Computed values

At the r2SCAN meta-GGA level, Yb2AgAuIn4 (Amm2) (+1.5% uniaxial strain along [010]) shows an a-axis length of 7.447 angstrom, a unit cell dimension b of 4.670 angstrom, a unit-cell parameter c of 10.79 angstrom, a calculated density of 9.825 g/cm^3, an average nearest-neighbor distance of 2.896 angstrom and a shortest Ag nearest-neighbour distance of 2.827 angstrom.
According to r2SCAN meta-GGA, As_O (next to 4 Ba and 2 Sr) in Ba4SrO5 (I4/m) (1 in 20) has an a-axis length of 8.748 angstrom, a unit-cell parameter c of 5.539 angstrom, an average distance from the impurity site to the 6 nearest atoms of 3.027 angstrom and a change in cell volume per atom of 3.555 %.
At the revTPSS level, CeB4 (P4/mbm) shows an a-axis length of 7.138 angstrom and a unit-cell parameter c of 4.044 angstrom. When it is measured, a = 7.21, c = 4.09 Å (D1e).
According to vdW-DF-cx, honeycomb Na2IrO3 has an a-axis length of 5.489 angstrom, a unit cell dimension b of 9.479 angstrom, a unit-cell parameter c of 5.584 angstrom and a unit-cell angle β of 109.47 degrees. Measurements on it find a = 5.427, b = 9.395, c = 5.614 Å (monoclinic honeycomb, single crystal, x-ray diffraction, on the paper's own axes).
At the optB86b-vdW level, spinel MnCr2S4 shows an a-axis length of 9.978 angstrom. As measured, it has a = 10.07 Å (spinel).
According to r2SCAN meta-GGA, AgAlSiO4 (I-4) has an a-axis length of 4.991 angstrom, a unit-cell parameter c of 7.620 angstrom, a calculated density of 3.970 g/cm^3 and an average nearest-neighbor distance of 1.758 angstrom.
According to r2SCAN+D3(BJ), TeI4 (I41/amd) (+2.25% uniaxial strain along [001]) has an a-axis length of 16.90 angstrom, a unit-cell parameter c of 12.12 angstrom, a calculated density of 4.879 g/cm^3, an average nearest-neighbor distance of 2.871 angstrom, a shortest Te nearest-neighbour distance of 2.775 angstrom and a distance from Te to its farthest first-shell neighbor of 2.786 angstrom. Measurements on unstrained TeI4 (tetragonal, I41/amd) find a = 16.12, c = 11.2 Å (X-ray diffraction) and a density of 5.7 g/cm³.